- Hf1 Ni3 [#221], same cell size and shape as HfIr3: PET-OMat-S (machine-learned potential) (remark: without LO-TO splitting) highest zone-center phonon 140 cm⁻¹
- Al2 Co1 Y1 [#63], +0.5% strain applied along the [100] axis: DFT-HSE06 (remark: without LO-TO splitting) highest zone-center phonon 344 cm⁻¹
- Cl10 Co1 W2 [#9]: r2SCAN+U+rVV10 (remark: without LO-TO splitting) highest zone-center phonon 387 cm⁻¹
- Cu3 Rh1 [#65]: PET-OMat-S (machine-learned potential) (remark: without LO-TO splitting) highest zone-center phonon 263 cm⁻¹
- O6 Ti1 Y2 Zn1 [#148]: DFT-HSE06 (remark: without LO-TO splitting) highest zone-center phonon 737 cm⁻¹
- C30H36Br2N2O4 [#2], at 1.5 GPa: PET-OMAD-S+D3(BJ) (machine-learned potential) (remark: without LO-TO splitting) highest zone-center phonon 3086 cm⁻¹
- La2NiO3F2 [Cccm]: r2SCAN+U (remark: has imaginary modes; without LO-TO splitting) highest zone-center phonon 583 cm⁻¹
- CdI2-type SiS2, +0.5% strain applied along the [11-20] axis: BEEF-vdW (remark: without LO-TO splitting) highest zone-center phonon 561 cm⁻¹; vs measured: unstrained SiS2 (bulk chain structure of edge-sharing tetrahedra, Ibam): highest zone-centre phonon = 630 cm⁻¹ (Raman)
- O4 Si1 Sn1 [#20]: DFT-r2SCAN (remark: without LO-TO splitting) highest zone-center phonon 1064 cm⁻¹
- As5 In6 N1 [#157], (10-10)-plane biaxial strain: +1%, cell clamped out of plane: DFT-r2SCAN (remark: without LO-TO splitting) highest zone-center phonon 467 cm⁻¹
- Ca1 Pt3 Sc2 [#123]: MACE-MPA-0 (machine-learned potential) (remark: without LO-TO splitting) highest zone-center phonon 240 cm⁻¹
- Al1 N1: HSE06+D3 (remark: without LO-TO splitting) highest zone-center phonon 763 cm⁻¹; vs measured: Al1 N1 (F-43m): highest zone-centre phonon = 646 cm⁻¹ (film, infrared spectroscopic ellipsometry)
- Ni6 Pt1 Zn2 [#12]: MACE-MPA-0 (machine-learned potential) (remark: without LO-TO splitting) highest zone-center phonon 232 cm⁻¹
- Cr1 Pt4 V1 [#47], -3% strain applied along the [010] axis: DFT-r2SCAN (remark: doubtful; without LO-TO splitting) highest zone-center phonon 247 cm⁻¹
- Sr2Ir3Au [R-3m]: PET-OMat-S (machine-learned potential) (remark: without LO-TO splitting) highest zone-center phonon 178 cm⁻¹
- RbBa2TaO5 [Immm], +1.6% biaxial strain in the (010) plane: DFT-PBEsol (remark: without LO-TO splitting) highest zone-center phonon 662 cm⁻¹
- Ir1 Nb6 Ni1 [#200]: DFT-HSE06 (remark: without LO-TO splitting) highest zone-center phonon 318 cm⁻¹
- Cu1 Hg2 In1 Se4 [#121]: BLYP+D3(BJ) (remark: without LO-TO splitting) highest zone-center phonon 206 cm⁻¹
- Al1 In4 P2 Sb3 [#8], (001)-plane biaxial strain: +1%: DFT-PBEsol (remark: without LO-TO splitting) highest zone-center phonon 397 cm⁻¹
- In2 Si1 Te6 [#15]: r2SCAN+rVV10 (remark: without LO-TO splitting) highest zone-center phonon 368 cm⁻¹
- In2 Pd1 [#140]: DFT-PBEsol (remark: without LO-TO splitting) highest zone-center phonon 208 cm⁻¹
- Al1 Ga1 In4 N6 [#6]: PET-OMat-S (machine-learned potential) (remark: without LO-TO splitting) highest zone-center phonon 647 cm⁻¹
- As1 Ba1 Ca2 Sb1 [#99]: r2SCAN+rVV10 (remark: without LO-TO splitting) highest zone-center phonon 273 cm⁻¹
- CaZn2Sb2 [P-3m1]: r2SCAN+rVV10 (remark: without LO-TO splitting) highest zone-center phonon 191 cm⁻¹